Computed values

Crystal & Symmetry & Theory & Remark & Result & experiment \\
\hline
NiMo6Te6 & C2/m & r2SCAN+rVV10 & - & maximum local moment m_max 1.04 μ_B; μ_0M_s 0.00 T; absolute spin polarisation at the Fermi level 0.00 %; lowest energy among non-FM spin configurations, referenced to FM -16 meV per magnetic atom & - \\
BaNi₂(AsO₄)₂ & R3̄, no. 148 & r2SCAN+U & - & maximum local moment m_max 1.71 μ_B; μ_0M_s 0.00 T; lowest energy among non-FM spin configurations, referenced to FM -4 meV per magnetic atom & ordered moment = 2 μB (for Ni, 4.2 K, neutron diffraction) \\
In₂IrO₆ & P321, no. 150 & r2SCAN & - & maximum local moment m_max 1.08 μ_B; μ_0M_s 0.00 T; lowest energy among non-FM spin configurations, referenced to FM -71 meV per magnetic atom & - \\
Mn₂Fe₃Al₃ & C2/m, no. 12 & r2SCAN & - & maximum local moment m_max 2.82 μ_B; μ_0M_s 1.43 T; absolute spin polarisation at the Fermi level 30 % & - \\
La₄AsO₂ & P1, no. 1 & r2SCAN+rVV10 & the magnetic order is undecided & maximum local moment m_max 0.30 μ_B; μ_0M_s 0.02 T; absolute spin polarisation at the Fermi level 4 % & - \\
CoFe₄F₁₅ & P2₁/m, no. 11 & r2SCAN+U & - & maximum local moment m_max 4.08 μ_B; μ_0M_s 0.00 T; lowest energy among non-FM spin configurations, referenced to FM -121.2 meV per magnetic atom & - \\
Eu₂Y₂Se₅ & Pbam, no. 55 & r2SCAN & the magnetic order is undecided & maximum local moment m_max 6.85 μ_B; μ_0M_s 0.00 T; absolute spin polarisation at the Fermi level 0.00 %; lowest energy among non-FM spin configurations, referenced to FM 0.0 meV per magnetic atom & - \\
MgRu2O5 & P21/c & r2SCAN & - & maximum local moment m_max 0.94 μ_B & - \\
Chevrel-phase KMo₆S₈ & - & r2SCAN & - & maximum local moment m_max 0.12 μ_B; absolute spin polarisation at the Fermi level 40 % & - \\
Mn₂IrAg & P4/mmm, no. 123 & revTPSS & - & maximum local moment m_max 3.45 μ_B; μ_0M_s 0.00 T; absolute spin polarisation at the Fermi level 0.00 %; lowest energy among non-FM spin configurations, referenced to FM -397 meV per magnetic atom & - \\
Fe6Ga2B & P-62m & r2SCAN & - & maximum local moment m_max 2.70 μ_B; μ_0M_s 1.68 T; absolute spin polarisation at the Fermi level 71 %; lowest energy among non-FM spin configurations, referenced to FM 42 meV per magnetic atom & - \\
Mn₃Ni₅ & Cmmm, no. 65 & r2SCAN & - & maximum local moment m_max 3.59 μ_B; μ_0M_s 0.75 T; absolute spin polarisation at the Fermi level 52 %; lowest energy among non-FM spin configurations, referenced to FM -23 meV per magnetic atom & - \\